FeMnMg30O32 [Pmmm, no. 47] by r2SCAN+U -> E above hull 7 meV atom⁻¹, ρ_calc 3.74 g/cc
ScAsO4 [Cmmm, no. 65] by GGA-PBEsol (remark: without LO-TO splitting) -> maximum zone-center phonon frequency (no LO-TO splitting) 782 cm^-1
VTiFrF6 [Imma, no. 74] by r2SCAN+U -> conduction-band density-of-states effective mass 6.5 mₑ, effective DOS Nc (T = 300 K) 4.2e+20 cm⁻³, spacing of the two lowest conduction bands in the spin channel of the CBM 0.13 eV, exchange splitting between the conduction band minima of the two spin channels 0.72 eV, effective mass of holes 5.4 mₑ, hole DOS mass mdh 4.2 mₑ
C10H16N2O3S4 [C2/c, no. 15] by r2SCAN+rVV10 -> Vzz at the N nucleus -9.51 ×10²¹ V/m², electric field gradient asymmetry η at the nitrogen nucleus 0.85, N quadrupolar coupling magnitude 4.70 MHz, highest NQR transition frequency for N 4.53 MHz
NdCrS3 [Pnma] by r²SCAN (remark: 4f moments left out) -> maximum on-site magnetic moment 2.71 Bohr magnetons, saturation magnetization 0.00 T, lowest energy among non-FM spin configurations, referenced to FM -16 meV per magnetic atom
ZrInBa2O6 [P4/mmm, no. 123] by r²SCAN -> reflectance at 450 nm 8 %, reflectance at 550 nm 5 %, reflectance at 633 nm 2 %, reflectance at 650 nm 1 %
Al7Zn2Ti2 [C2/m, no. 12] by r²SCAN -> Zn quadrupolar coupling magnitude 16.6 MHz, highest NQR transition frequency for Zn 4.47 MHz
PdBiKCl6 [P312, no. 149] by r2SCAN+rVV10 -> E above hull 64 meV atom⁻¹, crystal binding energy relative to isolated atoms 3.02 eV per atom, ρ_calc 3.57 g/cc, formation energy per atom including spin-orbit coupling -1.214 eV per atom
YVO4 [Cmcm] by r²SCAN -> first-neighbor distance r(V–O) 1.67 Å, first-neighbor distance r(Y–O) 2.25 Å
RbGeH3 [P2_1/m, no. 11] by r²SCAN -> number of electrons in occupied 1s states per H atom 1.1, VBM-referenced center of mass of the occupied H 1s partial DOS -4.13 eV
Ag5BS4 [Pmmn, no. 59] by r²SCAN -> imaginary part of the dielectric constant due to interband transitions at 0.5 eV 0.01, imaginary part of the dielectric constant due to interband transitions at 0.75 eV 0.11, imaginary part of the dielectric constant due to interband transitions at 1 eV 0.98, imaginary part of the dielectric constant due to interband transitions at 1.25 eV 2.7, imaginary part of the dielectric constant due to interband transitions at 1.5 eV 4.4, imaginary part of the dielectric constant due to interband transitions at 2 eV 3.9
SnZnSb2 [P-4m2, no. 115] by r2SCAN+rVV10 -> calculated energy gap including spin-orbit interaction 0.00 eV [expt.: SnZnSb2 (I-42d): band gap 0.4 eV]
Sc2Fe3Si [P63/mmc] by r²SCAN -> formation enthalpy -0.43 eV per atom
VRu3Rh2Ir2 [Fmmm] by r²SCAN -> B0 324 GPa
molybdenite (MoS2) [P6_3/mmc, no. 194], N–Ta complex (N(S)–Ta(Mo)) by r²SCAN -> pairing energy (> 0 is attractive) for (N(S)-Ta(Mo))′ formed from N(S)^{×} + Ta(Mo)′ 0.04 eV, pairing energy (> 0 is attractive) for (N(S)-Ta(Mo))′′ formed from N(S)′ + Ta(Mo)′ -0.43 eV
UK2Br4F2 [C2/m, no. 12] by r2SCAN+U -> saturation magnetization 0.088 T
ordered Mg0.5Zn0.5Se [Pnma, no. 62] by r2SCAN+rVV10 -> effective mass of electrons 0.22 mₑ
BaAl2Se4 [Cccm] by r2SCAN+rVV10 -> mean net atomic charge of Ba from Bader analysis 1.51 e, mean net atomic charge of Al from Bader analysis 2.23 e, mean net atomic charge of Se from Bader analysis -1.50 e
Cs6Cd6Te11 [P1] by HSE -> calculated band gap 1.02 eV
SnSr2AsP [P2_1/m, no. 11] by r2SCAN+rVV10 -> E above hull 85 meV atom⁻¹, crystal binding energy relative to isolated atoms 3.77 eV per atom, ρ_calc 4.38 g/cc, formation energy per atom including spin-orbit coupling -0.980 eV per atom
FeAcLaN3 [P2_1/m, no. 11] by r²SCAN -> E above hull 131 meV atom⁻¹, crystal binding energy relative to isolated atoms 5.42 eV per atom, ρ_calc 7.18 g/cc, formation energy per atom including spin-orbit coupling -1.005 eV per atom
TlZnGd(10-10) surface [P6_3/mmc, no. 194], ZnTl-terminated, with 2 Gd beneath by r²SCAN -> surface energy per unit area 1.20 J m⁻²
HfZnN2(210) surface [Pna2_1, no. 33] by r²SCAN (remark: may be polar) -> surface energy per unit area 1.87 J m⁻²
ordered Sr0.5Ca0.5Y2S4 [R3m, no. 160], neutral O interstitial defect, calculated in a cell of 28 atoms by LDA -> calculated largest energy gap near the Fermi level 2.304 eV, calculated ε(lowest unoccupied) − ε(highest occupied) 2.304 eV
GaGeCl [Cmcm] by r2SCAN+rVV10 -> effective electron mass in the a direction 0.078 mₑ, me*[001] 0.32 mₑ, me* along b 1.4 mₑ
Pt2Zr4N [Fd-3m, no. 227] by r²SCAN -> shear elastic modulus 77.6 GPa, Young's modulus E 204 GPa, Poisson ratio (ν) 0.31, ρ_calc 10.4 g/cc, bulk modulus 183 GPa, elastic anisotropy (universal index) 0.26
AgIr5 [P4/mmm, no. 123] by LDA -> volume 14.1 Å^3/atom
La2Pt2Au3 [C2/m] by r²SCAN (remark: metallic, and in good metals electrons carry most of the heat) -> Pugh's ratio B/G 4.14, vl 3.22 km/s, speed of sound (transverse waves) 1.38 km/s, average sound velocity 1.56 km/s, Debye temp. 165 K, κ_min 0.42 W/m-K
PtV6Sb [Pm-3, no. 200] by r²SCAN -> number of electrons in occupied 5p states per Sb atom 3.7, centroid of the occupied Sb 5p PDOS (EF = 0) -4.72 eV
rhombohedral TiBaO3, Dy on the Ba site, in the growth environment that most promotes this defect by r2SCAN with HSE06 band edges (remark: further charges may be stable) -> formation energy at the VBM for charge state +1 -2.91 eV
baddeleyite-type HfO2, Zr–Cu complex (Zr(Hf)–Cu(i)) by HSE -> transition level ε(2+/3+) measured from the VBM 0.63 eV, transition level ε(2+/3+) measured down from the CBM 5.05 eV, transition level ε(+/2+) measured from the VBM 2.41 eV, transition level ε(+/2+) measured down from the CBM 3.27 eV, transition level ε(-/+) measured from the VBM 4.76 eV, transition level ε(-/+) measured down from the CBM 0.92 eV
Ca2Zn2P3 [C2/m] by r²SCAN -> u_rms(P) along a at 298 K 0.085 Å, rms vibrational amplitude of P in the b direction at 298 K 0.087 Å, P c-axis RMS displacement at 298 K 0.081 Å